calcium titanium platinum arsenide Ca<sub>2</sub>TiPt<sub>7</sub>As<sub>3</sub> [I-4m2, tetragonal] by r2SCAN meta-GGA => shear modulus 45 GPa, Young's modulus 123 GPa
strontium calcium iridium oxide SrCa<sub>3</sub>IrO<sub>6</sub> [C2, monoclinic] by r2SCAN meta-GGA => shear modulus 48.8 GPa, Young's modulus 128 GPa, Poisson ratio 0.32, density 5.64 g/cm³, hydrostatic bulk modulus 115 GPa, universal anisotropy index 1.1
Cs3Bi2(PO4)3 [C2/c] by r2SCAN meta-GGA => shear modulus 22 GPa, Young's modulus 54 GPa
Y<sub>2</sub>RuRh intermetallic [P4/mmm, tetragonal] by r2SCAN meta-GGA => shear modulus 47.3 GPa, Young's modulus 125 GPa, Poisson ratio 0.32, density 8.05 g/cm³, hydrostatic bulk modulus 118 GPa, universal anisotropy index 0.25
yttrium scandium phosphide YScP [I4/mmm, tetragonal] by r2SCAN meta-GGA => shear modulus 57.8 GPa, Young's modulus 141 GPa, Poisson ratio 0.22, density 4.34 g/cm³, hydrostatic bulk modulus 84.4 GPa, universal anisotropy index 0.08
PuIn4 [Imma] by r2SCAN meta-GGA => shear modulus 22 GPa, Young's modulus 59 GPa
SrMgSn(PO<sub>4</sub>)<sub>2</sub> [P-1, triclinic] by r2SCAN meta-GGA => shear modulus 23.2 GPa, Young's modulus 57.3 GPa, Poisson ratio 0.23, density 3.67 g/cm³, hydrostatic bulk modulus 29.4 GPa, universal anisotropy index 2.0
MnGa2Te3S [P1] by r²SCAN+rVV10 => shear modulus 19.0 GPa, Young's modulus 48.4 GPa, Poisson ratio 0.27, density 5.05 g/cm³, hydrostatic bulk modulus 34.6 GPa, universal anisotropy index 1.2
hafnium iron iridium boride Hf<sub>2</sub>FeIr<sub>5</sub>B<sub>2</sub> [P4/mbm, tetragonal] by r2SCAN meta-GGA => shear modulus 134 GPa, Young's modulus 347 GPa
holmium thiophosphate [I4<sub>1</sub>/acd, tetragonal] by r2SCAN meta-GGA => shear modulus 26.0 GPa, Young's modulus 65.7 GPa, Poisson ratio 0.26, density 3.96 g/cm³, hydrostatic bulk modulus 45.7 GPa, universal anisotropy index 0.27
MgP6N12H4 [Cmce] by r2SCAN meta-GGA => shear modulus 89.3 GPa, Young's modulus 212 GPa, Poisson ratio 0.19, density 2.89 g/cm³, hydrostatic bulk modulus 110 GPa, universal anisotropy index 0.27
berlinite (AlPO4) [P3121] by r2SCAN meta-GGA => shear modulus 33 GPa, Young's modulus 75 GPa [expt.: shear modulus = 33 GPa (berlinite, single crystal, 298 K, isotropic average)]
Ca<sub>3</sub>Rh<sub>2</sub>Bi<sub>4</sub> intermetallic [C2/m, monoclinic] by r²SCAN+rVV10 => shear modulus 16.3 GPa, Young's modulus 44.2 GPa, Poisson ratio 0.36, density 8.13 g/cm³, hydrostatic bulk modulus 51.6 GPa, universal anisotropy index 1.6
Y3InS6 [Cmc21] by r2SCAN meta-GGA => shear modulus 32 GPa, Young's modulus 82 GPa
BaSr<sub>3</sub>In<sub>3</sub> intermetallic [R-3m, rhombohedral] by r2SCAN meta-GGA => shear modulus 14.7 GPa, Young's modulus 36.7 GPa, Poisson ratio 0.25, density 4.49 g/cm³, hydrostatic bulk modulus 24.5 GPa, universal anisotropy index 0.43
gallium antimonide by r²SCAN+rVV10 => shear modulus 35 GPa, Young's modulus 87 GPa [expt.: shear modulus = 34.2 GPa (isotropic average of measured elastic constants), Young's modulus = 85 GPa (polycrystal, 298 K)]
Sr<sub>2</sub>Au<sub>3</sub>ZnGa<sub>4</sub> intermetallic [P-4m2, tetragonal] by r2SCAN meta-GGA => shear modulus 25.4 GPa, Young's modulus 68.4 GPa, Poisson ratio 0.35, density 8.76 g/cm³, hydrostatic bulk modulus 74.4 GPa, universal anisotropy index 0.37
YCo<sub>3</sub>Sn<sub>2</sub> intermetallic [P6/mmm, hexagonal] by r2SCAN meta-GGA => shear modulus 69.8 GPa, Young's modulus 174 GPa, Poisson ratio 0.24, density 7.94 g/cm³, hydrostatic bulk modulus 112 GPa, universal anisotropy index 0.12
IrAl5 [I4/mcm] by r2SCAN meta-GGA => shear modulus 56.8 GPa, Young's modulus 147 GPa, Poisson ratio 0.29, density 5.45 g/cm³, hydrostatic bulk modulus 116 GPa, universal anisotropy index 0.95
BaCu<sub>2</sub>Ga intermetallic [R-3m, rhombohedral] by r2SCAN meta-GGA => shear modulus 22.5 GPa, Young's modulus 59.5 GPa, Poisson ratio 0.32, density 6.17 g/cm³, hydrostatic bulk modulus 54.3 GPa, universal anisotropy index 4.3
tetragonal WSi2 [I4/mmm] by r2SCAN meta-GGA => shear modulus 208 GPa, Young's modulus 482 GPa [expt.: shear modulus = 204 GPa, Young's modulus = 467.9 GPa]
MgPd<sub>4</sub>Ag<sub>3</sub> intermetallic [I4/mmm, tetragonal] by r2SCAN meta-GGA => shear modulus 38.6 GPa, Young's modulus 105 GPa, Poisson ratio 0.37, density 10.1 g/cm³, hydrostatic bulk modulus 130 GPa, universal anisotropy index 3.9
Al<sub>4</sub>SiO<sub>8</sub> [C2/m, monoclinic] by r2SCAN meta-GGA => shear modulus 119 GPa, Young's modulus 300 GPa
niobium sulfide Nb<sub>3</sub>S<sub>2</sub> [I4/mmm, tetragonal] by r²SCAN+rVV10 => shear modulus 65 GPa, Young's modulus 154 GPa
niobium cobalt carbide Nb<sub>4</sub>Co<sub>2</sub>C [Fd-3m, cubic] by r2SCAN meta-GGA => shear modulus 100 GPa, Young's modulus 261 GPa, Poisson ratio 0.30, density 8.36 g/cm³, hydrostatic bulk modulus 216 GPa, universal anisotropy index 0.00
potassium silver selenide KAg<sub>3</sub>Se<sub>2</sub> [C2/m, monoclinic] by r2SCAN meta-GGA => shear modulus 11.4 GPa, Young's modulus 30.6 GPa, Poisson ratio 0.35, density 5.96 g/cm³, hydrostatic bulk modulus 32.1 GPa, universal anisotropy index 1.9
Sn<sub>7</sub>GeO<sub>16</sub> [Immm, orthorhombic] by r2SCAN meta-GGA => shear modulus 101 GPa, Young's modulus 261 GPa
AgGaO2 [I-42d] by r2SCAN meta-GGA => shear modulus 15 GPa, Young's modulus 42 GPa
Y2RhAuAl4 [Amm2] by r2SCAN meta-GGA => shear modulus 56.1 GPa, Young's modulus 141 GPa, Poisson ratio 0.26, density 6.34 g/cm³, hydrostatic bulk modulus 94.3 GPa, universal anisotropy index 0.64
C16H11N3 [P-1] by r²SCAN+rVV10 => shear modulus 4.6 GPa, Young's modulus 12.2 GPa, Poisson ratio 0.33, density 1.44 g/cm³, hydrostatic bulk modulus 11.6 GPa, universal anisotropy index 6.2
KEu2I5 [P21/c] by r²SCAN+rVV10 => shear modulus 11.0 GPa, Young's modulus 28.2 GPa, Poisson ratio 0.28, density 5.28 g/cm³, hydrostatic bulk modulus 21.0 GPa, universal anisotropy index 0.18
glaserite-type Na<sub>2</sub>BaMg(PO<sub>4</sub>)<sub>2</sub> [P-3m1, trigonal] by r2SCAN meta-GGA => shear modulus 51.0 GPa, Young's modulus 129 GPa, Poisson ratio 0.26, density 3.87 g/cm³, hydrostatic bulk modulus 89.0 GPa, universal anisotropy index 0.14